Calculations on O4TaY in No. 119 with PBE (remark: doubtful) yield an effective mass of electrons of 0.50 mₑ. Calculations on π-phase Al9FeMg3Si5 with PBE yield a volumetric mass density of 2.83 g/cm³, an E_compound − E_competing phases of 6 meV atom⁻¹, a cohesive energy of 3.62 eV per atom and a DOS(EF) of 0.24 per eV per atom. Calculations on hexagonal B2Ti with PBEsol yield an elastic modulus C33 of 474.3 GPa, an elastic modulus C44 of 276.3 GPa, a Poisson's ratio from the Hill-averaged bulk and shear moduli of 0.119, a polycrystalline longitudinal sound velocity of 11.68 km/s, a transverse sound velocity vt of the polycrystalline aggregate of 7.681 km/s and an elastic Debye temperature θD of 1233 K. When it is measured, the C33 is 440 GPa (single crystal), the C44 is 263.2 GPa (single crystal, 300 K, rectangular parallelepiped resonance), the Poisson's ratio is 0.11 (ceramic, hot pressed), the longitudinal speed of sound is 11000 m/s (ceramic, hot-pressed armor-grade), the transverse speed of sound is 7.31 km/s (typical polycrystalline ceramic, density 4.48 g/cm3) and the Debye temperature is 1024 K. Calculations on As4Fe2MoNa4 in No. 111 with r²SCAN+rVV10 yield an average volume per atom of 21 Å³ per atom. Calculations on the ordered Si0.5Ge0.25Sn0.25 (11-20) surface in No. 160 (H-terminated 4.1 Å slab) with PBE yield a surface ionisation energy of 5.0 eV. Calculations on MnP-type PRu with HSE06 yield a volumetric mass density of 8.29 g/cm³ and an E_compound − E_competing phases of -55 meV atom⁻¹. Measurements on it find a density of 8.194 g/cm³ (x-ray). Calculations on rock-salt BaSe (-3% [111] uniaxial strain) with PET-OMat-S (machine-learned potential) yield an average volume per atom of 37 Å³ per atom. Experiment gives unstrained BaSe (Fm-3m) a volume of 35.94 Å³/atom (diffraction). With r²SCAN+rVV10, we obtain for Ge2HSi in No. 147 a formation enthalpy of 0.0 eV per atom. With PBEsol, we obtain for AsNdO4 in No. 141 (remark: 4f moments left out) a magnetic moment of 0.0 μB per atom. With PBE, we obtain for KTl2AlF6 in Fm-3m a magnetic moment of 0.0 μB per atom. With r2SCAN, we obtain for Pb2S2Te3Tm2 in No. 166 (remark: 4f moments left out) a magnetic moment of 0.0 μB per atom. Calculations on Mg2O(OH)2 in P-3m1 with r²SCAN+D3 yield a calculated bandgap energy of 4.9 eV. With HSE06@PBE, we obtain for K3AuO in Pm-3m a calculated bandgap energy of 1.8 eV. Calculations on AsNiSiZr in No. 129 with r2SCAN (remark: the magnetic order is undecided) yield a highest magnetic moment on any atom of 0.39 μB, a saturation magnetisation μ_0M_s of 0.00 T, a magnitude of the spin polarization at the Fermi level of 0.0 % and an energetic preference for ferromagnetism over the lowest-lying alternative ordering of 0.0 meV per magnetic atom. With LDA, we obtain for half-Heusler FeSbTa a hole eff. mass (directional harmonic avg.) of 0.904 mₑ, a G_VRH of 101.1 GPa, a polycrystalline Young's modulus (Hill) of 260.3 GPa, an elastic modulus C11 of 376.3 GPa and an elastic modulus C12 of 118.4 GPa. With PBEsol, we obtain for O3SrW in No. 221 a magnetic moment of 0.0 μB per atom. With rev-vdW-DF2, we obtain for a 2D form of S4SnTa in No. 10 (1-layer slab) a formation enthalpy of -0.7 eV per atom. Calculations on defect chalcopyrite CdAl2S4 in I-4 with HSE06 yield a calculated bandgap energy of 3.9 eV. In the lab, it shows a band gap of 3.82 eV (single crystal, 295 K, transmittance and reflectance). Calculations on HfMnN2 in No. 141 with r2SCAN yield a formation enthalpy of -1.3 eV per atom. Calculations on GaHfRu2 in No. 225 with r2SCAN yield a magnetic moment of 0.0 μB per atom. With r2SCAN, we obtain for Fe2Ni3Sr in No. 191 a volumetric mass density of 6.94 g/cm³, an E_compound − E_competing phases of 108 meV atom⁻¹, a cohesive energy of 4.16 eV per atom and a DOS(EF) of 0.35 per eV per atom. Calculations on O3Rh2(III) with r2SCAN yield a volumetric mass density of 8.13 g/cm³, an E_compound − E_competing phases of -33 meV atom⁻¹ and a cohesive energy of 4.77 eV per atom. Experimentally, Rh2O3 (Pbca) has a density of 8.19 g/cm³ (III, orthorhombic, X-ray density, metastable at room temperature, X-ray diffraction). With PBEsol, we obtain for AlN: AlN with 3 N, 1 Sc and 1 Si added, and 2 Al removed, in charge state +1, structure 2be4e2 an energy relative to the initial configuration of 0.14 eV. With r²SCAN+rVV10, we obtain for orthorhombic-I O2Zr a volumetric mass density of 6.08 g/cm³, an E_compound − E_competing phases of 7 meV atom⁻¹ and a cohesive energy of 7.69 eV per atom. In experiments on O2Zr (P21/c), the cohesive energy is 7.59 eV per atom (atomization enthalpy at 298 K, from measured heats, thermochemical cycle). In experiments on O2Zr (phase not stated), the density is 6.1 g/cm³ (structural zirconia ceramic). Calculations on LaYSc2O6 in P21/m with PBE yield a volumetric mass density of 5.27 g/cm³, an E_compound − E_competing phases of 29 meV atom⁻¹ and a cohesive energy of 7.05 eV per atom. Calculations on TiCu2Pt in Fm-3m with LDA yield a formation enthalpy of -0.3 eV per atom. Calculations on Ag3Sn2Sb in P63/mmc with r2SCAN yield an energy width of the hyperbolic regime of 0.00 eV, a C* of 2, a L* of 92, a CIELAB a* of -1, a color coordinate b* of 2 and a lowest plasma energy ħω_p over all polarisations of 6.16 eV. Calculations on I3NZnZr in No. 59 with r²SCAN+rVV10 yield an average volume per atom of 30 Å³ per atom. With r²SCAN+rVV10, we obtain for GeI4Mg in No. 11 a magnetic moment of 0.0 μB per atom. Calculations on Br4Tc in No. 139 with r²SCAN+rVV10 yield a volumetric mass density of 4.93 g/cm³, an E_compound − E_competing phases of 253 meV atom⁻¹, a cohesive energy of 2.83 eV per atom and a DOS(EF) of 0.41 per eV per atom. With r2SCAN, we obtain for cubic AlP (+2% [111] uniaxial strain) a strain energy of 4.086 meV atom⁻¹ and an applied uniaxial stress (σ > 0 for tension) of 3.218 GPa. Calculations on rock-salt KBr in Fm-3m with PBEsol yield an average volume per atom of 35 Å³ per atom. Experimentally, it has a volume of 35.94 Å³/atom (diffraction).